compound & symmetry & case & method & remark & result & expt. \\
\hline
Li-doped ZnSe (10^17.05 cm⁻³) grown at 720 °C with an anion share of 1 & - & - & HSE (33% exact exchange) & - & acceptor level 0.0820 eV & - \\
TaLa2NaO6 & No. 14 & - & r2SCAN & - & shear modulus 55.9 GPa; Young's modulus 143 GPa & - \\
LiH3F4 & No. 36 & - & r2SCAN & - & net magnetic moment 0.00 μB/atom & - \\
SnTh2H4 & No. 140 & - & r2SCAN, harmonic & - & mean force constant of Sn by r2SCAN 103 N/m & - \\
PrRhTl4Pb & P4/mmm & - & a learned potential, Reuss's bound at 300 K, on a structure that the potential relaxed and DFT didn't & - & Reuss bulk modulus at 300 K by a learned potential 65.5 GPa & - \\
RuTiCN & No. 156 & - & PBEsol & without LO-TO splitting & highest zone-center phonon frequency 700 cm-1 & - \\
Cs2ZnRuC6N6 & No. 225 & - & r2SCAN+rVV10 & - & density 3.32 g/cm³; energy above competing phases -14 meV/atom; cohesive energy 5.57 eV/atom & - \\
K2CeF6 & P-62m & - & r2SCAN+rVV10 & - & volume 14.8 Å³/atom & - \\
SnCs4Cl6 & No. 167 & - & r2SCAN+rVV10 & - & net magnetic moment 0.00 μB/atom & - \\
WC-type MoC & - & - & PBEsol & - & lattice constant a 2.891 Å; lattice constant c 2.806 Å; density 8.825 g/cm³; mean distance to the nearest neighbour 2.181 Å; shortest distance from C to its first shell of neighbours 2.181 Å; longest distance from C to its first shell of neighbours 2.181 Å & a = 2.901, c = 2.786 Å (hexagonal, diffraction database reference), density 8.7 g/cm³ (γ, hexagonal) \\
scheelite-type CaSeO4 & - & - & r2SCAN+rVV10 & - & volume 12.2 Å³/atom & - \\
K2PdBr4 & P4/mmm & - & PBEsol & without LO-TO splitting & highest zone-center phonon frequency 258 cm-1 & highest zone-centre phonon 260 cm⁻¹ (vibrational spectroscopy) \\
FeMnSc2Si2 & No. 26 & - & r2SCAN & - & density 4.44 g/cm³; cohesive energy 4.86 eV/atom; states at Fermi level 0.534 per eV per atom & - \\
KNaTeO3 & P-3 & - & HSE06 & - & calculated band gap 4.62 eV & - \\
TiCs2S3 & No. 63 & - & HSE06 & - & calculated band gap 2.23 eV & - \\
CsGaSn2S6 & P1 & - & HSE06 & - & calculated least direct gap 3.12 eV & - \\
NdNiSn & Pnma & - & r2SCAN & - & volume 21.7 Å³/atom & volume 21.29 Å³/atom (diffraction) \\
LiCrS2 & P-3m1 & - & r2SCAN & - & density 3.25 g/cm³; energy above competing phases -79 meV/atom; cohesive energy 4.04 eV/atom & density 3.26 g/cm³ (ordered NiAs type, X-ray density, X-ray diffraction) \\
LiSbSe2 & No. 129 & freestanding sheet, 2-layer slab & MACE-MPA-0+D3(BJ) (machine-learned potential) & - & cleavage energy 0.65 J/m2 & - \\
W2TaCu & No. 99 & - & r2SCAN & - & bulk modulus 251 GPa & - \\
Sn2Pt2Mg & No. 115 & wavelength: 633, thickness: 10 & PBEsol & - & least plasma energy over polarisations 5.61 eV; reflectance at 633 nm 76 %; plasmonic quality −ε1/ε2 at 633 nm 1.53; lightness L* 88; redness a* -6; yellowness b* 18 & - \\
Al4As3P & No. 215 & - & PBEsol & doubtful & static dielectric constant 11.3 & - \\
BaBC3N3 & No. 167 & - & r2SCAN & - & electronic permittivity 3.95; lowest optical vibration at Γ 72 cm⁻¹; highest vibration at Γ, with the longitudinal shift 2168 cm⁻¹ & - \\
HfScLaO5 & No. 15 & - & PBE & - & volume 15.4 Å³/atom & - \\
Ti2HgN2Cl4 & No. 14 & - & r2SCAN+rVV10 & - & density 4.27 g/cm³; cohesive energy 4.35 eV/atom & - \\
Ga3Co4Ge2 & No. 166 & - & the learned potential PET-OMATPES, at its own relaxed structure and not DFT's & - & volume in a learned potential, at its own relaxed structure 12.59 Å³ per atom; formation energy in a learned potential, at its own relaxed structures -0.127 eV per atom; energy above rivals in a learned potential, at its own relaxed structures 44 meV per atom & - \\
Al2MgP2 & No. 194 & - & HSE06 & - & calculated least direct gap 2.19 eV & - \\
SnZrO4 & No. 5 & at the lattice parameters of GeSnO4 & mBJ & - & calculated band gap 4.50 eV & - \\
MgHg2ZnSe4 & Pmm2 & - & SevenNet-l3i5 (machine-learned potential) & - & volume 28.1 Å³/atom & - \\
wurtzite GaN & P63mc & - & PBEsol & - & lattice constant a 3.183 Å; lattice constant c 5.185 Å; density 6.113 g/cm³; mean distance to the nearest neighbour 1.946 Å; shortest distance between two atoms 1.946 Å & a = 3.18, c = 5.17 Å, density 6.15 g/cm³ (wurtzite) \\
Ti3ZrN4 & No. 221 & - & PBEsol & - & formation energy -1.89 eV/atom & - \\
WBeB & P-6m2 & - & time-dependent LDA & - & main peak of electron energy loss by TDDFT 25.1 eV & - \\